Computed values

In experiments on TlCuSe (P4/nmm), the band gap is 0.56 eV (polycrystal, doped, Arrhenius fit of Hall carrier density). With HSE06, we obtain for TlCuSe (space group P4/nmm) a calculated electronic band gap of 0.41 eV.
Calculations on holes in F6 O4 Pb1 Zr3 (space group Fm-3m, cubic) with HSE06 with spin–orbit coupling yield a Seebeck coefficient (1e+18 cm⁻³ doping, 600 K) of 552 μV/K, a Seebeck coefficient (1e+19 cm⁻³ doping, 600 K) of 355 μV/K, a Seebeck coefficient (1e+20 cm⁻³ doping, 600 K) of 169 μV/K and a Seebeck coefficient (1e+21 cm⁻³ doping, 600 K) of 50 μV/K.
With PBEsol, we obtain for RuAgCo (space group P3m1) (on the lattice of RuIrCo) a D(E) averaged from about 0.2 eV below to about 0.2 eV above EF of 0.904 states/eV per atom, a DOS spin polarization near EF of -26.41 % and a maximum local spin moment of 1.662 Bohr magnetons.
With r²SCAN, we obtain for Pt2 Te1 (space group C2/m, monoclinic) an electric field gradient Vzz at Te of 9.53 ×10²¹ V/m² and a Te quadrupolar asymmetry parameter ηQ of 0.59.
Calculations on Cu1 Hf1 Mn1 Se4 (space group Imma, orthorhombic) (at 300 K) with r²SCAN yield a force from third-order IFCs as % of that from second-order IFCs at classical thermal displacements of 23, a percentage share of four-phonon interactions in the scattering of heat-conducting phonons of 10 and a percentage of κ_lat carried by phonon coherences of 6.
With PBEsol, we obtain for ordered Sn0.5Ge0.5Se2 (space group I-4, tetragonal) (3 + 3 superlattice) a volume per atom of 28.7 Å³ per atom.
Calculations on As3 Ca3 Sr2 (space group P6_3/mcm, hexagonal) with r2SCAN+rVV10 yield an electronic DOS at the Fermi energy of 0.091 per eV per atom.
With r²SCAN, we obtain for Ca1 In5 Ir2 (space group Immm, orthorhombic) an average Bader volume of Ca of 16.2 Å^3, an average Bader volume of Ir of 27.3 Å^3 and an average Bader volume of In of 22.1 Å^3.
As measured, I1 Sb1 Se1 (Pnma) has a = 8.708, b = 4.131, c = 10.422 Å (on the paper's own axes). Calculations on I1 Sb1 Se1 (space group Pnma, orthorhombic) with HSE06 yield an a-axis length of 9.119 angstrom, a unit-cell parameter b of 4.152 angstrom and a c-axis lattice parameter of 10.763 angstrom.
Calculations on Ag1 Cr2 Ga1 O8 (space group P-3, trigonal) with r²SCAN yield an E_f of -1.61 eV atom⁻¹.
With r²SCAN, we obtain for Ca1 Ge2 La1 Mg2 (space group P-3m1, trigonal) a plasma frequency ωp of 3.37 eV, a square root of the mean-square Fermi velocity of 5.65 ×10⁵ m/s, a ρ·λ of 25.3 ×10⁻¹⁶ Ω m², a lowest plasma frequency ωp of 1.83 eV, a maximum plasma frequency of 3.92 eV and a resistivity scaling figure of merit ρλ for the best axis of 19.2 ×10⁻¹⁶ Ω m².
With r2SCAN+D3(BJ), we obtain for ordered AlTe0.25Se0.25S0.5 (space group R3m, rhombohedral) a lowest optical-branch frequency at the BZ center (negative for an imaginary mode) of 21.56 1/cm.